Zr₅Pb₃O in P6₃/mcm by r²SCAN => bulk modulus 119 GPa
Pd₃Te₈ in R3̄ by r²SCAN+rVV10 => reflectance at 450 nm 58 %, reflectance at 550 nm 60 %, reflectance at 633 nm 60 %, reflectance at 650 nm 61 %
Fr₂CuCrSe₄ in Fddd by r²SCAN+rVV10 => D(E_F) 0.56 per eV per atom
ordered ZnTe₀.₅Se₀.₅ in Cm, antisite Se on the Zn sublattice, 2a site at x = 0.24, y = 0, z = 0.75, growth conditions giving the lowest defect formation energy by r²SCAN+rVV10 with HSE06 band edges => formation energy for E_F in the middle of the band gap 2.48 eV
sapphire (Al₂O₃), substitutional Ca on the Al site adjacent to substitutional N on the O site by HSE (remark: the host may rearrange around Ca_Al–N_O(+2)) => (+2/0) charge transition level above the VBM 2.01 eV, (+2/0) charge transition level below the CBM 6.10 eV
Ca₂Pt₃ZnSi₄ in P4̄m2 by PBEsol+SOC => energy of the highest-frequency phonon mode 46 meV
hexagonal La₂O₃ in P3̄m1, substitutional Ge on the La site adjacent to substitutional Y on the La site by PBE0 => E_b (positive if bound) for (Ge_La–Y_La)⁺¹ from Ge_La⁺¹ + Y_La⁰ 0.18 eV
C₅H₅Cl₃Zr in P2₁/m, at 1.5 GPa by rVV10 => hole effective mass (harmonic mean over directions) 2.445 m₀
Sc2AuAl in P4/mmm by r²SCAN => D(E_F) 0.52 per eV per atom
monoclinic TaAs₂(100)/orthorhombic Y₃GaO₆(110) by r²SCAN+rVV10 (remark: this method failed a lab check: work of separation) => work of interfacial separation 1.19 J m-2
Y₂Sc₃AgSe₈ in R3m by MACE-MPA-0 (machine-learned potential) => frequency of the lowest Γ-point optical mode (negative values denote imaginary frequencies) 49.83 1/cm
RaSrTi₂O₆ in P4/mmm by derived from a search for surface states (r²SCAN) (remark: may differ on a face or cut of like energy) => fraction of the bulk semilocal band gap retained at the surface 88 %
Fm-3m InTe(111) on F-43m GaP(110) by r²SCAN+rVV10 => closest atomic contact across the interface 2.57 angstrom, interface dipole -0.52 eV
Ba₃PtGa₃ in C2/m by r²SCAN => D(E_F) 0.46 per eV per atom
LaAlO₃ glass, substitutional Sb on the Al site, averaged over sites, E_F = E_VBM, chemical potentials from rhombohedral Sb and fcc Al by r²SCAN (remark: the same calculation in HSE06 failed its lab check; a learned potential made the glass) => formation energy of the +2 charge state 2.29 eV, formation energy of the +1 charge state 4.24 eV, formation energy of the 0 charge state 5.48 eV, formation energy of the -1 charge state 8.89 eV
Rb₂K₂MgBi₂ in R3̄m by r²SCAN => atomic volume 50 Å³/atom
Zr-Si-Y-O glass (cation ratio Zr:Si:Y = 47:29:24) by r²SCAN+rVV10 (remark: a learned potential made the glass) => mean Born effective charge of oxygen -2.25 e, mean Born effective charge of silicon 3.48 e, mean Born effective charge of yttrium 3.85 e, mean Born effective charge of zirconium 4.87 e
HfTaNb in I4mm by GGA-PBEsol => frequency of the lowest Γ-point optical mode (negative values denote imaginary frequencies) 111.6 1/cm, phonon-limited in-plane resistivity ρ_ab at 300 K 34.52 micro-ohm cm, c-axis electron-phonon resistivity at 300 K 63.09 micro-ohm cm, electron-phonon coupling constant λ 1.272, electron mean free path λ (300 K) 1.872 nm; vs experiment: HfTaNb (alloy, Im-3m): electron–phonon coupling constant 0.868 (by McMillan's formula, McMillan formula)
Y6GeSb3Se2 in C2/m by r²SCAN+rVV10 => ratio of absorption cross-section to particle volume for a small sphere suspended in water at wavelengths of 400 to 700 nm 13 μm²/μm³, ratio of absorption cross-section to particle volume for a small sphere suspended in water at wavelengths of 700 to 1350 nm 4.5 μm²/μm³
Sr2PtGe3 in Pmm2 by r²SCAN => plasma frequency 3.33 eV, rms band velocity at the Fermi level 5.74 ×10⁵ m/s, ρ_0λ product 26.5 ×10⁻¹⁶ Ω m², plasma frequency along the direction where it is lowest 2.66 eV, ħω_p (max) 3.95 eV, best-axis ρλ 20.6 ×10⁻¹⁶ Ω m²
Ho₂O₂Se in P3̄m1 by r²SCAN => holmium 5d occupation number per atom 1.4, VBM-referenced center of mass of the occupied Ho 5d partial DOS -3.59 eV, oxygen 2p occupation number per atom 4.9, VBM-referenced center of mass of the occupied O 2p partial DOS -3.55 eV, selenium 4p occupation number per atom 4.7, VBM-referenced center of mass of the occupied Se 4p partial DOS -1.93 eV
2H-WSe₂, vacancy on the W sublattice adjacent to a vacancy on the W sublattice by HSE => total magnetization for charge state q = 0 0 μ_B, total magnetization for charge state q = -2 0 μ_B
La2RhN3 in Immm by r²SCAN => elastic stiffness C11 207 GPa, elastic stiffness C12 104 GPa, elastic stiffness C13 82.6 GPa, elastic stiffness C22 427 GPa, elastic stiffness C23 109 GPa, elastic stiffness C33 280 GPa
ScCuSi in Pnma, (112) surface by r²SCAN => workfunction 4.1 eV
orthorhombic CaTiO₃ by r²SCAN => percent change in lattice parameter a per 1% change in volume 0.33, percentage b-axis strain at 1% volumetric strain 0.34, linear strain along c (%) per 1% increase in volume 0.33
Rh₂FeSn in I4/mmm by r²SCAN+SOC => MAE per unit volume -1.98 MJ/m³, MAE -0.74 meV per magnetic atom, net spin magnetization 0.81 T; vs experiment: saturation moment per atom 0.76 μB (tetragonally distorted Heusler, from low-field study)
CuAu-ordered Ga₀.₅Al₀.₅N in P4̄m2, antisite N on the Al sublattice by r²SCAN with HSE06 band edges => (+2/+1) charge transition level above the VBM 1.06 eV, (+2/+1) charge transition level below the CBM 3.11 eV, (+1/0) charge transition level above the VBM 2.29 eV, donor ionization energy (+1/0) 1.87 eV, acceptor ionization energy (0/-1) 2.52 eV, (0/-1) charge transition level below the CBM 1.65 eV
FeRhSb in F4̄3m, (311) surface by r²SCAN => E_surf 1.2 J m-2
CdSn2As2 in R-3m by rVV10 (remark: without LO-TO splitting) => maximum zone-center phonon frequency (no LO-TO splitting) 165 1/cm
Sc₂Pd₂PBiO₂ in P4mm by r²SCAN => formation enthalpy -1.8 eV atom⁻¹
Eu₂Os₂Si₂B in C2/m by r²SCAN => total magnetic moment per atom 0.0 μB/atom
Rb₂NiO₂ in I4/mmm, (211) surface by r²SCAN+U => E_surf 0.3 J m-2